1. wurtzite aluminum nitride, -1% equibiaxial strain in (0001): PBEsol on HSE06 bands with spin–orbit coupling directionally averaged electron mobility at 300 K 810.9 cm² V⁻¹ s⁻¹, average electron mobility μ_e parallel to the strain plane at 300 K 909.1 cm² V⁻¹ s⁻¹, μ_n (300 K, normal to strain plane) 614.4 cm² V⁻¹ s⁻¹, hole mobility μ_h at 300 K (averaged over directions) 47.98 cm² V⁻¹ s⁻¹, mean in-plane hole mobility at 300 K (plane of strain) 19.23 cm² V⁻¹ s⁻¹, p-type carrier mobility at 300 K, perpendicular to the plane of applied strain 105.5 cm² V⁻¹ s⁻¹ [measured: unstrained AlN (P63mc): electron mobility = 426 cm²/(V s); unstrained AlN (wurtzite, P63mc): hole mobility = 14 cm²/(V s) (highest value)]
2. B2AsSb (R3m): PBEsol on HSE06 bands with spin–orbit coupling directionally averaged electron mobility at 300 K 684.4 cm² V⁻¹ s⁻¹, μ_e,ab (300 K) 688.5 cm² V⁻¹ s⁻¹, c-axis electron mobility μ_n (300 K) 676.0 cm² V⁻¹ s⁻¹, electron mobility along the stress direction at 300 K 676.0 cm² V⁻¹ s⁻¹, electron mobility μ_e at 300 K averaged over directions normal to the stress axis 688.5 cm² V⁻¹ s⁻¹, hole mobility μ_h at 300 K (averaged over directions) 3139 cm² V⁻¹ s⁻¹
3. zinc-blende indium phosphide (F-43m): PBEsol on HSE06 bands with spin–orbit coupling directionally averaged electron mobility at 300 K 3661 cm² V⁻¹ s⁻¹, average electron mobility μ_e parallel to the strain plane at 300 K 3661 cm² V⁻¹ s⁻¹, μ_n (300 K, normal to strain plane) 3661 cm² V⁻¹ s⁻¹, hole mobility μ_h at 300 K (averaged over directions) 168.0 cm² V⁻¹ s⁻¹, mean in-plane hole mobility at 300 K (plane of strain) 168.0 cm² V⁻¹ s⁻¹, p-type carrier mobility at 300 K, perpendicular to the plane of applied strain 168.0 cm² V⁻¹ s⁻¹ [measured: electron mobility = 4600 cm²/(V s) (sphalerite, 298 K), hole mobility = 150 cm²/(V s) (cubic, 300 K)]
4. CuPt-ordered In0.5Al0.5P (R3m): PBEsol on HSE06 bands with spin–orbit coupling directionally averaged electron mobility at 300 K 301.7 cm² V⁻¹ s⁻¹, μ_e,ab (300 K) 278.5 cm² V⁻¹ s⁻¹, c-axis electron mobility μ_n (300 K) 348.0 cm² V⁻¹ s⁻¹, hole mobility μ_h at 300 K (averaged over directions) 167.8 cm² V⁻¹ s⁻¹, μ_h in the basal plane at 300 K 221.9 cm² V⁻¹ s⁻¹, out-of-plane (c-axis) hole mobility at 300 K 59.69 cm² V⁻¹ s⁻¹ [measured: In0.5Al0.5P (alloy, F-43m): electron mobility = 400 cm²/(V s) (1e+17 carriers per cm³, 300 K, n-type, Se-doped)]
5. ordered In0.5Ga0.5N (R-3m), ε_[0001] = +1%, uniaxial: PBEsol on HSE06 bands with spin–orbit coupling directionally averaged electron mobility at 300 K 580.4 cm² V⁻¹ s⁻¹, electron mobility along the stress direction at 300 K 602.4 cm² V⁻¹ s⁻¹, electron mobility μ_e at 300 K averaged over directions normal to the stress axis 569.3 cm² V⁻¹ s⁻¹, hole mobility μ_h at 300 K (averaged over directions) 64.54 cm² V⁻¹ s⁻¹, hole mobility along the stress direction at 300 K 77.37 cm² V⁻¹ s⁻¹, average μ_h normal to the stress axis at 300 K 58.12 cm² V⁻¹ s⁻¹
6. HfSiC2 (P3m1): PBEsol on HSE06 bands with spin–orbit coupling directionally averaged electron mobility at 300 K 570.3 cm² V⁻¹ s⁻¹, μ_e,ab (300 K) 790.6 cm² V⁻¹ s⁻¹, c-axis electron mobility μ_n (300 K) 129.7 cm² V⁻¹ s⁻¹, electron mobility along the stress direction at 300 K 790.6 cm² V⁻¹ s⁻¹, electron mobility μ_e at 300 K averaged over directions normal to the stress axis 460.2 cm² V⁻¹ s⁻¹, hole mobility μ_h at 300 K (averaged over directions) 28.21 cm² V⁻¹ s⁻¹
7. ordered ZnS0.5Te0.5 (P3m1), +2% equibiaxial strain in (0001): PBEsol on HSE06 bands with spin–orbit coupling directionally averaged electron mobility at 300 K 397.1 cm² V⁻¹ s⁻¹, average electron mobility μ_e parallel to the strain plane at 300 K 376.3 cm² V⁻¹ s⁻¹, μ_n (300 K, normal to strain plane) 438.8 cm² V⁻¹ s⁻¹, hole mobility μ_h at 300 K (averaged over directions) 130.8 cm² V⁻¹ s⁻¹, mean in-plane hole mobility at 300 K (plane of strain) 181.5 cm² V⁻¹ s⁻¹, p-type carrier mobility at 300 K, perpendicular to the plane of applied strain 29.34 cm² V⁻¹ s⁻¹
8. ordered In0.5Al0.5N (P3m1), -2.4% equibiaxial strain in (10-10): PBEsol on HSE06 bands with spin–orbit coupling directionally averaged electron mobility at 300 K 766.3 cm² V⁻¹ s⁻¹, average electron mobility μ_e parallel to the strain plane at 300 K 751.9 cm² V⁻¹ s⁻¹, μ_n (300 K, normal to strain plane) 795.3 cm² V⁻¹ s⁻¹, hole mobility μ_h at 300 K (averaged over directions) 57.88 cm² V⁻¹ s⁻¹, mean in-plane hole mobility at 300 K (plane of strain) 71.47 cm² V⁻¹ s⁻¹, p-type carrier mobility at 300 K, perpendicular to the plane of applied strain 30.71 cm² V⁻¹ s⁻¹
9. ordered Sc0.5In0.5N (P3m1): PBEsol on HSE06 bands with spin–orbit coupling directionally averaged electron mobility at 300 K 621.8 cm² V⁻¹ s⁻¹, μ_e,ab (300 K) 761.0 cm² V⁻¹ s⁻¹, c-axis electron mobility μ_n (300 K) 343.5 cm² V⁻¹ s⁻¹, average electron mobility μ_e parallel to the strain plane at 300 K 761.0 cm² V⁻¹ s⁻¹, μ_n (300 K, normal to strain plane) 343.5 cm² V⁻¹ s⁻¹, hole mobility μ_h at 300 K (averaged over directions) 16.62 cm² V⁻¹ s⁻¹
10. rock-salt strontium telluride (Fm-3m): PBEsol on HSE06 bands with spin–orbit coupling directionally averaged electron mobility at 300 K 70.03 cm² V⁻¹ s⁻¹, hole mobility μ_h at 300 K (averaged over directions) 52.67 cm² V⁻¹ s⁻¹
11. rock-salt magnesium oxide, -0.5% equibiaxial strain in (001): PBEsol on HSE06 bands with spin–orbit coupling directionally averaged electron mobility at 300 K 295.0 cm² V⁻¹ s⁻¹, average electron mobility μ_e parallel to the strain plane at 300 K 294.5 cm² V⁻¹ s⁻¹, μ_n (300 K, normal to strain plane) 295.9 cm² V⁻¹ s⁻¹ [measured: unstrained MgO (rocksalt, Fm-3m): electron mobility = 10 cm²/(V s) (300 K, Hall mobility)]
12. delafossite silver indium oxide, +3% equibiaxial strain in (0001): PBEsol on HSE06 bands with spin–orbit coupling directionally averaged electron mobility at 300 K 285.6 cm² V⁻¹ s⁻¹, average electron mobility μ_e parallel to the strain plane at 300 K 267.5 cm² V⁻¹ s⁻¹, μ_n (300 K, normal to strain plane) 321.7 cm² V⁻¹ s⁻¹, hole mobility μ_h at 300 K (averaged over directions) 10.20 cm² V⁻¹ s⁻¹, mean in-plane hole mobility at 300 K (plane of strain) 11.97 cm² V⁻¹ s⁻¹, p-type carrier mobility at 300 K, perpendicular to the plane of applied strain 6.651 cm² V⁻¹ s⁻¹ [measured: AgInO2 (delafossite, R-3m): electron mobility = 1.4 cm²/(V s) (film, 3.3e+20 carriers per cm³, 298 K, Hall mobility, Sn-doped, degenerate n-type)]
13. InBN2 (P-4m2), -1% biaxial strain in the (001) plane: PBEsol on HSE06 bands with spin–orbit coupling directionally averaged electron mobility at 300 K 687.0 cm² V⁻¹ s⁻¹, average electron mobility μ_e parallel to the strain plane at 300 K 675.7 cm² V⁻¹ s⁻¹, μ_n (300 K, normal to strain plane) 709.6 cm² V⁻¹ s⁻¹, hole mobility μ_h at 300 K (averaged over directions) 83.90 cm² V⁻¹ s⁻¹, mean in-plane hole mobility at 300 K (plane of strain) 84.64 cm² V⁻¹ s⁻¹, p-type carrier mobility at 300 K, perpendicular to the plane of applied strain 82.42 cm² V⁻¹ s⁻¹
14. rock-salt calcium sulfide (Fm-3m), +1.6% equibiaxial strain in (001): PBEsol on HSE06 bands with spin–orbit coupling directionally averaged electron mobility at 300 K 69.82 cm² V⁻¹ s⁻¹, average electron mobility μ_e parallel to the strain plane at 300 K 72.55 cm² V⁻¹ s⁻¹, μ_n (300 K, normal to strain plane) 64.35 cm² V⁻¹ s⁻¹
15. Li2ZrN2 (P-3m1), +1.6% biaxial strain in the (0001) plane: PBEsol on HSE06 bands with spin–orbit coupling directionally averaged electron mobility at 300 K 25.47 cm² V⁻¹ s⁻¹, average electron mobility μ_e parallel to the strain plane at 300 K 36.37 cm² V⁻¹ s⁻¹, hole mobility μ_h at 300 K (averaged over directions) 72.92 cm² V⁻¹ s⁻¹, mean in-plane hole mobility at 300 K (plane of strain) 97.08 cm² V⁻¹ s⁻¹, p-type carrier mobility at 300 K, perpendicular to the plane of applied strain 24.60 cm² V⁻¹ s⁻¹
16. zinc-blende gallium arsenide (F-43m): PBEsol on HSE06 bands with spin–orbit coupling directionally averaged electron mobility at 300 K 9113 cm² V⁻¹ s⁻¹, hole mobility μ_h at 300 K (averaged over directions) 402.3 cm² V⁻¹ s⁻¹ [measured: electron mobility = 8800 cm²/(V s) (low-field), hole mobility = 400 cm²/(V s) (300 K, handbook's upper value for pure samples)]
17. stishovite (silica), at 8 GPa: PBEsol on HSE06 bands with spin–orbit coupling directionally averaged electron mobility at 300 K 370.7 cm² V⁻¹ s⁻¹, μ_e,ab (300 K) 332.1 cm² V⁻¹ s⁻¹, c-axis electron mobility μ_n (300 K) 447.7 cm² V⁻¹ s⁻¹ [measured: SiO2 (amorphous) at ambient pressure: electron mobility = 20 cm²/(V s) (300 K, lattice mobility); SiO2 (amorphous, fused quartz) at ambient pressure: electron mobility = 20.2 cm²/(V s) (300 K, drift mobility, low-field)]
18. B2PSb (R3m), +2% equibiaxial strain in (0001): PBEsol on HSE06 bands with spin–orbit coupling directionally averaged electron mobility at 300 K 378.4 cm² V⁻¹ s⁻¹, average electron mobility μ_e parallel to the strain plane at 300 K 418.0 cm² V⁻¹ s⁻¹, μ_n (300 K, normal to strain plane) 299.0 cm² V⁻¹ s⁻¹
19. wurtzite cadmium sulfide (P63mc): PBEsol on HSE06 bands with spin–orbit coupling directionally averaged electron mobility at 300 K 384.2 cm² V⁻¹ s⁻¹, μ_e,ab (300 K) 391.7 cm² V⁻¹ s⁻¹, c-axis electron mobility μ_n (300 K) 369.3 cm² V⁻¹ s⁻¹, hole mobility μ_h at 300 K (averaged over directions) 25.18 cm² V⁻¹ s⁻¹, μ_h in the basal plane at 300 K 27.89 cm² V⁻¹ s⁻¹, out-of-plane (c-axis) hole mobility at 300 K 19.76 cm² V⁻¹ s⁻¹ [measured: electron mobility = 340 cm²/(V s) (wurtzite), electron mobility = 265 cm²/(V s) (in the basal plane, 295 K, drift mobility, time of flight), electron mobility = 350 cm²/(V s) (300 K, undoped), hole mobility = 50 cm²/(V s) (300 K, pure), hole mobility = 15 cm²/(V s) (in the basal plane, 295 K, drift mobility, time of flight)]